First-principles data

Compound; Space group; Case; Functional; Remark; Calculated band gap [eV]; lab value
K4WO5; P-1; -; hybrid DFT (HSE06); -; 4.9; -
Au2SnF8; P-1; -; hybrid DFT (HSE06); -; 3.1; -
Ce3LiK4Se8; R-3m; -; hybrid DFT (HSE06); -; 1.4; -
CoSmSi; P4/nmm; -; DFT (PBEsol); -; 0.0; -
Fe4GeO8; P6_3mc; -; hybrid DFT (HSE06); -; 2.9; -
C5H4N2O2; P2_1/m; -; mBJ; -; 4.0; -
WV2O6; P42/mnm; +0.75% uniaxial strain along [100]; hybrid DFT (HSE06); doubtful; 1.4; -
ordered Ba0.25Sr0.5Ca0.25Se; Cmmm; biaxially strained by -0.75% in the (010) plane; hybrid DFT (HSE06); -; 2.8; -
Sn5Au6; C2/m; -; HSEsol; -; 0.0; -
SrRh2Ga2; Fddd; -; DFT (r2SCAN); -; 0.0; -
Os2Fr3O8; R-3m; -; hybrid DFT (HSE06); -; 0.1; -
NbSr2O4; I4/mmm; -; r2SCAN+rVV10; -; 0.0; -
BiNa2AsSe4; P2/m; -; r2SCAN+rVV10; -; 1.0; -
ordered Ba2CaSn0.5Ge0.5Te4; C2/m; under +4.5% shear between [001] and [010]; DFT (r2SCAN); -; 1.7; -
SnLa2BaO6; R3; uniaxial [0001] strain of -3%; r2SCAN+SOC; -; 3.8; -
ordered ZnS0.6Se0.2Te0.2; R3m; -; hybrid DFT (HSE06); -; 1.2; -
YCa3; P4/nmm; -; DFT (r2SCAN); -; 0.0; -
CaMg2SbN; P4/mmm; -; DFT (r2SCAN); -; 0.5; -
GeSe2; Ibam; -; GW (G₀W₀@r2SCAN); -; 2.4; GeSe2 (amorphous): optical gap 2.1 eV (298 K)
Ni14FeSi; P4/mmm; -; hybrid DFT (HSE06); -; 0.0; -
WAlKO5; C2/c; -; hybrid DFT (HSE06); -; 4.0; -
Nb2Co3Cu; Ama2; (010) surface, 8.2 Å film; hybrid DFT (HSE06); -; 0.0; -
Tl3KCl4; Cmmm; -; hybrid DFT (HSE06); -; 3.2; -
CsPO2S; P-1; -; r2SCAN+rVV10; -; 4.8; -
BaCrN2; Cmce; -; hybrid DFT (HSE06); -; 0.8; -
ordered Ba1.5Ca0.5SbO3; P-3m1; -; hybrid DFT (HSE06); -; 0.0; -
MgMnTi(PO4)3; Cc; -; hybrid DFT (HSE06); -; 2.8; -
GaAl2N3; Immm; +1.5% biaxial strain in the (010) plane; evGW0@r2SCAN; -; 4.3; GaAl2N3 (alloy, P63mc): band gap 4.87 eV (film, optical transmittance and reflectance)
NbCuO3Cl; P-1; -; DFT (r2SCAN); -; 1.1; -
double perovskite ReNiSr2O6; -; -; hybrid DFT (HSE06); -; 0.8; -
Al2Ga2Fe2Ba3O12; P2_1; -; hybrid DFT (HSE06); -; 4.7; -
Zn2Ge2PAs3; P1; C2 order; hybrid DFT (HSE06); -; 1.4; -